DFT results

When cubic rubidium selenide is calculated with HSE06@PBE, the computed energy band gap is 2.65 eV. When BAs (F-43m) is measured, the Debye temperature is 668 K (single crystal, calorimetric, low-temperature heat capacity). When wurtzite BAs (P63mc) is calculated with DFT-PBEsol, the transverse elastic wave velocity in the polycrystal is 4.984 km s⁻¹ and the Debye temperature from elastic constants is 682.1 K. We ran DFT-r2SCAN on BaFe2Ge2 (I4/mmm) and found that its density ρ is 6.04 g/cm³, its energy relative to competing phases is 149 meV per atom, its cohesive energy is 4.06 eV/atom and its electronic density of states at the Fermi level N(E$_F$) is 0.16 per eV per atom. When C$_3$Cl$_6$ (Cm) is calculated with r²SCAN+rVV10, the cell volume per atom is 20.9 Å3/atom. When CoPd$_2$Hg (I4/mmm) is calculated with DFT-PBEsol, the maximum atomic magnetic moment μ$_{max}$ is 1.93 μB, the net magnetization is 0.44 T, the absolute spin polarisation at the Fermi level is 75 % and the energy of the lowest non-ferromagnetic order relative to the ferromagnetic state is 44 meV per magnetic atom. When WMnB$_2$ (Amm2) is calculated with DFT-r2SCAN, the maximum atomic magnetic moment μ$_{max}$ is 2.60 μB, the net magnetization is 0.00 T, the absolute spin polarisation at the Fermi level is 0.0 % and the energy of the lowest non-ferromagnetic order relative to the ferromagnetic state is -53 meV per magnetic atom. We ran DFT-r2SCAN on half-Heusler TiFeSb and found that its cell volume per atom is 18.0 Å3/atom. When As substituting for S (next to 3 Ti) in TiMoS4 (P-6m2) (1 in 16) is calculated with PBE+D3(BJ), the unit-cell edge length a is 3.200 Å, the lattice parameter c is 12.00 Å, the ⟨d$_{NN}$⟩ (dopant site, 3-fold coordination) is 2.664 Å and the volumetric strain based on volume per atom is 0.127 %. We ran r²SCAN+rVV10 on RbSbP$_2$S$_6$ (P2$_1$) and found that its density ρ is 3.07 g/cm³, its energy relative to competing phases is 7 meV per atom and its cohesive energy is 3.50 eV/atom. We ran PBE+D3(BJ) on a nanosheet of TaS$_2$ (tantalum disulfide) (R-3m) (3 layers) and found that its avg. NN distance r$_{NN}$ is 2.467 Å, its out-of-plane distance between the outermost atoms is 15.01 Å and its mean layer spacing is 5.957 Å. When K$_3$Y(BO$_3$)$_2$ (Pnnm) is calculated with a learned potential, Reuss's bound at 300 K, on a structure that the potential relaxed and DFT didn't, the MLFF Reuss bound on the bulk modulus at T = 300 K is 67.5 GPa. We ran linear response in r²SCAN on SrPtCd (Pnma) and found that its e-ph coupling parameter λ from the r²SCAN meta-GGA is 0.20.